Calculated properties

GdMgBO4 in P21/c; r2SCAN; theoretical band gap: 4.53 eV
Au3Bi in R-3m; r2SCAN; interband ε2 (3 eV): 16; interband ε2 (5 eV): 6.1
hawleyite (CdS); HSE06+D3; formation energy: -0.74 eV/atom [expt.: formation enthalpy = -148 kJ/mol (at 298 K, by oxide melt solution calorimetry)]
Ge$_4$SeTe$_3$ in #8, +5.4% shear strain between [010] and [001]; HSE06; theoretical smallest direct gap: 0.666 eV; energy relative to the unstrained cell: 12.50 meV/atom; shear stress: 2.781 GPa
BiCdO2Br in Pnma; HSE06+D3; formation energy: -1.12 eV/atom
Na2CoPt2O6 in C2/m; r2SCAN+U; electron effective mass: 1.70 m_e
magnesium cadmium indium chloride (MgCdIn$_2$Cl$_6$) in #99; r2SCAN+rVV10; field gradient Vzz (In): 0.45 ×10²¹ V/m²; field gradient's asymmetry (In): 0.68; quadrupole coupling size (In): 8.32 MHz; highest NQR line (In): 1.33 MHz
SrCu$_2$GeSe$_4$ in #40, electron trapped by its own lattice distortion; r2SCAN (remark: no self-trapped carrier was found); trapping energy: 0.00 eV
ZrTiNi$_2$Cu$_2$Al$_2$ in #115; r2SCAN; unscreened plasma energy of free electrons: 3.36 eV; least unscreened plasma energy over polarisations: 3.31 eV; lowest plasmon: 15.62 eV; sunlight absorbed by an opaque piece: 48 %; daylight through a 10 nm film: 30 %; width of hyperbolic range: 0.00 eV
Ra6AgS5 in P21/m; r2SCAN+rVV10; bulk modulus: 33 GPa
cesium rubidium lutetium oxide (CsRbLu$_2$O$_4$) in #187; PBEsol; formation energy: -2.72 eV/atom
Ti$_4$Se$_7$Te in #156; HSE06+D3(BJ); volume: 20.7 Å³/atom